GGA-PBEsol predicts that elpasolite (NaK$_2$AlF$_6$) (remark: without LO-TO splitting) has a highest phonon wavenumber at q = 0 (without LO–TO splitting) of 574 cm-1. In experiments on it, the highest zone-centre phonon is 590 cm⁻¹ (infrared band).

r2SCAN+rVV10 gives Ba5SrS6 (C2/m) (remark: without LO-TO splitting) a highest phonon wavenumber at q = 0 (without LO–TO splitting) of 236 cm-1.

GGA-PBEsol gives rhombohedral Na3 Se1 Ta1 Te3 (R3m) (remark: without LO-TO splitting) a highest phonon wavenumber at q = 0 (without LO–TO splitting) of 276 cm-1.

r²SCAN gives monoclinic Be1 H4 Li2 (P2$_1$/c) (remark: without LO-TO splitting) a highest phonon wavenumber at q = 0 (without LO–TO splitting) of 1798 cm-1.

r2SCAN+rVV10 gives Ag2CdSnSeS3 (Cm) (remark: without LO-TO splitting) a highest phonon wavenumber at q = 0 (without LO–TO splitting) of 337 cm-1.

r2SCAN+U gives Sr4Cr3O10 (I4/mmm) (remark: without LO-TO splitting) a highest phonon wavenumber at q = 0 (without LO–TO splitting) of 623 cm-1.

r2SCAN+U predicts that rhombohedral Ag1 O8 S2 V1 (R$\bar{3}$) (remark: without LO-TO splitting) has a highest phonon wavenumber at q = 0 (without LO–TO splitting) of 1258 cm-1.

SevenNet-0 (machine-learned potential) gives Mn2Fe2Ni (I4mm) (+1% uniaxial strain along [001]) (remark: without LO-TO splitting) a highest phonon wavenumber at q = 0 (without LO–TO splitting) of 409 cm-1.

rVV10 predicts that rhombohedral Cl6 Li2 Re1 (R$\bar{3}$) (remark: without LO-TO splitting) has a highest phonon wavenumber at q = 0 (without LO–TO splitting) of 326 cm-1.

GGA-PBEsol gives SC16 GaAs (Pa-3) (+2.25% biaxial strain in the (111) plane) (remark: doubtful: differences from other cells or methods may come from unequal k-meshes, smearings or other settings; without LO-TO splitting) a highest phonon wavenumber at q = 0 (without LO–TO splitting) of 241 cm-1. Experiment gives unstrained GaAs (F-43m) a highest zone-centre phonon of 267.5 cm⁻¹ (zone-centre TO phonon).

HSE gives wurtzite-kesterite Ag$_2$ZnSnS$_4$ (remark: without LO-TO splitting) a highest phonon wavenumber at q = 0 (without LO–TO splitting) of 359 cm-1.

r²SCAN predicts that scheelite-type CaMoO$_4$ (uniaxially strained by +2% along [001]) (remark: without LO-TO splitting) has a highest phonon wavenumber at q = 0 (without LO–TO splitting) of 894 cm-1. Measurements on unstrained CaMoO4 (I41/a) find a highest zone-centre phonon of 879 cm⁻¹ (spontaneous Raman).